{"compound": "Li3Sr3P2Sb", "space_group": "P-62m", "method": "DFT (PBEsol)", "lowest optical phonon at the zone centre (negative if imaginary) [cm⁻¹]": 95.65}
{"compound": "Ba4CrPa3O12", "space_group": "Im-3m", "method": "DFT (r2SCAN)", "calculated band gap [eV]": 0.00}
{"compound": "Hf2N2S", "space_group": "P-3m1", "system": "point defect N_i", "method": "r2SCAN with HSE06 band edges", "zero phonon line (electron capture at charge 0) [eV]": 1.40, "mean phonon energy (electron capture at charge 0) [meV]": 42, "classical barrier to nonradiative capture (electron capture at charge 0) [eV]": 0.15}
{"compound": "InGaAl5P7", "space_group": "R3m", "system": "point defect V_P^{0} (site 4 of 7), 42-atom cell", "method": "r2SCAN+D3(BJ)-ATM", "remark": "doubtful", "net spin moment of the cell [μB]": 1}
{"compound": "BiAsO3", "space_group": "P21/c", "method": "r2SCAN+rVV10", "rms displacement along one axis at 298 K (Bi) [Å]": 0.098, "rms displacement along one axis at 298 K (As) [Å]": 0.092, "rms displacement along one axis at 298 K (O) [Å]": 0.118}
{"compound": "PbGd2F8", "space_group": "C2/m", "method": "DFT (r2SCAN)", "distance to the next valence band of its spin [eV]": 0.02}
{"compound": "AlF3 (0001)/In6WO12 (0001) heterointerface", "method": "r2SCAN+rVV10 with HSE06 band edges", "valence offset (film less substrate) [eV]": -3.01, "conduction offset (film less substrate) [eV]": 4.02}
{"compound": "Pd2SnO6", "space_group": "C2/m", "method": "r2SCAN+rVV10 and r2SCAN", "hole Frohlich coupling": 1.51, "hole polaron binding [meV]": 79, "hole polaron mass [m_e]": 3.1, "mean longitudinal polar phonon [meV]": 54}
{"compound": "CaAu9Bi2", "space_group": "R-3m", "method": "DFT (r2SCAN)", "formation energy [eV/atom]": -0.20}
{"compound": "MgYScAl", "space_group": "F-43m", "system": "point defect V_Mg^{0}, 32-atom cell, from the pure elements", "method": "DFT (r2SCAN)", "formation energy [eV]": 0.81}
{"compound": "CaNi4B4", "space_group": "P42/n", "method": "DFT (r2SCAN)", "mean Bader charge (Ca) [e]": 1.41, "mean Bader charge (Ni) [e]": -0.02, "mean Bader charge (B) [e]": -0.33}
{"compound": "YBiTe3", "space_group": "R3m", "method": "G0W0 from r2SCAN (with r2SCAN's spin-orbit coupling added)", "calculated least direct gap by G0W0 with spin-orbit coupling [eV]": 0.38, "calculated excess of the least direct gap over the band gap by G0W0 with spin-orbit coupling [eV]": 0.00}
{"compound": "Na5MnS4", "space_group": "Pmmn", "method": "r2SCAN shifted to the HSE06 gap", "refractive index at long wavelengths": 2.10, "electronic permittivity": 4.40, "refractive index at 589 nm": 2.24, "birefringence at long wavelengths": 0.210, "birefringence at 589 nm": 0.351, "onset of direct absorption at 1 per μm [eV]": 1.20}
{"compound": "C24H16HgMn2N4S6Sb2", "space_group": "P-1", "method": "r2SCAN+rVV10", "sizes of spin moments (with spin-orbit coupling, Mn) [μB]": 4.14}
{"compound": "Ac2PaPuN6", "space_group": "P21/c", "method": "DFT (r2SCAN)", "magnetic moment [μB/atom]": 0.00}
{"compound": "La2O2(SO4)", "space_group": "C2/c", "system": "(20-1) surface, ending in 2 O over O, from the bulk band edges", "method": "hybrid DFT (HSE06)", "surface electron affinity [eV]": 0.45}
{"compound": "Cs2CaClI3(010) surface", "space_group": "Immm", "system": "6.0 Å film", "method": "DFT (r2SCAN)", "calculated band gap [eV]": 4.81}
{"compound": "Ba2LaTaO6", "space_group": "P21/c", "method": "DFT (r2SCAN)", "energy above hull [meV/atom]": 0.0, "cohesive energy [eV/atom]": 6.68, "density [g/cm³]": 7.08, "formation energy with spin-orbit coupling [eV/atom]": -3.375}
{"compound": "ordered HgS0.5Se0.5", "space_group": "I-42d", "method": "r2SCAN+rVV10", "formation energy [eV/atom]": -0.24}
{"compound": "HfZrTiN3", "space_group": "P63mc", "method": "DFT (r2SCAN)", "density of states within about 0.4 eV of the Fermi level [states/eV per atom]": 0.314}
{"compound": "monolayer Sb2Te3 on Tl(10-10)", "method": "r2SCAN+rVV10", "unrelaxed work of separation [J/m²]": 0.468, "spacing [Å]": 2.83, "work function of the contact [eV]": 3.68, "change of vacuum level on adding the sheet [eV]": 0.506}
{"compound": "MgIr2Zn6", "space_group": "R-3m", "method": "DFT (r2SCAN)", "volume [Å³/atom]": 13.9}
{"compound": "Be2Zn2TeS3", "space_group": "Cm", "method": "DFT (PBEsol)", "longitudinal speed of sound in a polycrystal [km/s]": 5.599, "transverse speed of sound in a polycrystal [km/s]": 3.130, "elastic Debye temperature [K]": 392.1}
{"compound": "BaGe(PO4)2", "space_group": "P-3", "method": "r2SCAN+rVV10", "magnetic moment [μB/atom]": 0.00}
{"compound": "Sr2SOCl2", "space_group": "C2", "method": "HSE06+D3", "volume [Å³/atom]": 24.6}
{"compound": "RbTaI6", "space_group": "F-43m", "method": "r2SCAN+rVV10", "bulk over shear modulus": 2.39, "longitudinal sound speed [km/s]": 1.96, "transverse sound speed [km/s]": 1.02, "mean sound speed [km/s]": 1.14, "Debye temperature [K]": 95, "minimum lattice thermal conductivity [W/(m K)]": 0.18}
{"compound": "Zr2VMn3", "space_group": "R-3m", "method": "DFT (r2SCAN)", "bulk modulus [GPa]": 87}
{"compound": "Sr4Pd3Au", "space_group": "Pmm2", "method": "DFT (r2SCAN)", "electrons per atom (filled shells, Pd 4d)": 9.7, "band centre from the Fermi level (filled shells, Pd 4d) [eV]": -2.55, "electrons per atom (filled shells, Au 5d)": 9.8, "band centre from the Fermi level (filled shells, Au 5d) [eV]": -4.89}
{"compound": "ErH3", "space_group": "P-3c1", "system": "holes", "method": "r2SCAN + spin-orbit coupling", "remark": "The undoped crystal's own electrons and holes change the coefficient by 10 μV/K or more up to 10¹⁹ per cm³ at 300 K, up to 10²⁰ at 600 K and up to 10²⁰ at 900 K, and the second set's often at heavier doping and lower temperature too. Those values hang on the gap, and on giving electrons and holes the same relaxation time. r2SCAN can close a real gap. In the DFT code and without spin-orbit coupling, HSE06 gives these bands a gap of 0.15 eV", "highest power factor over relaxation time (300 K) [×10¹⁰ W/(m K² s)]": 1.8, "highest power factor over relaxation time (600 K) [×10¹⁰ W/(m K² s)]": 5.7, "highest power factor over relaxation time (900 K) [×10¹⁰ W/(m K² s)]": 11}
{"compound": "KCuZrS3", "space_group": "Cmcm", "method": "r2SCAN+rVV10", "calculated band gap [eV]": 0.83, "observed": "band gap 1.4 eV (powder, diffuse reflectance)"}
{"compound": "ordered W0.5Mo0.5S2", "space_group": "Amm2", "system": "point defect F_S, site 4d at 0 0.12 0.33, in the growth that favours it most", "method": "r2SCAN+rVV10 with HSE06 band edges", "formation energy with Fermi level in mid gap [eV]": 1.49}
{"compound": "BaIrGe", "space_group": "P4/nmm", "system": "-1.5% biaxial strain in the (001) plane", "method": "DFT (r2SCAN)", "density of states within about 0.2 eV of the Fermi level [states/eV per atom]": 0.617, "energy relative to the unstrained cell [meV/atom]": 5.353, "mean in-plane stress, positive in tension [GPa]": -1.912}